Ba2CuLi (P4/mmm) / HSE (remark: doubtful: it includes the strain energy of another functional's geometry) / E_f 0.04 eV per atom
AlCu4Ho (Cmmm) / r²SCAN / E_f -0.34 eV per atom
As4CaGa2Sr2 (C2/m) / GGA-PBEsol / E_f -0.85 eV per atom
B2O6Pb2Sr (P-3) / r2SCAN+rVV10 / E_f -2.32 eV per atom
ordered PbS0.75Te0.25 (R3m) / vdW-DF2 / E_f -0.53 eV per atom
ordered Sc0.5Ga0.25Al0.25N (I-4) / MACE-MPA-0 (machine-learned potential) / E_f -1.24 eV per atom
kesterite Cu2Se4SnZn (I-4) / HSE / E_f -0.53 eV per atom [expt.: formation enthalpy -0.5079 eV/atom (calorimetry of direct synthesis from the elements)]
Be11LiNbO13 (P3m1) / r²SCAN / E_f -2.89 eV per atom
Al5LaNi2 (Immm) / r²SCAN / E_f -0.64 eV per atom
H2PdRb2 (I4/mmm) / PET-OMat-S (machine-learned potential) / E_f -0.24 eV per atom
CuInMg2Se4 (I-4) / r2SCAN+rVV10 / E_f -0.97 eV per atom
GdPdZn (P-62m) / r2SCAN+rVV10 / E_f -0.71 eV per atom
CoPtSi (F-43m) / HSE / E_f -0.45 eV per atom
Au2AgZn (P4mm) / HSE (remark: doubtful: it includes the strain energy of another functional's geometry) / E_f -0.10 eV per atom
La2HfRh4Ge3 (P-4m2) / PET-MAD-S 1.6 (machine-learned potential) / E_f -0.99 eV per atom
Al2CdTe4 (I422) / rSCAN (remark: doubtful: it includes the strain energy of another functional's geometry) / E_f -0.36 eV per atom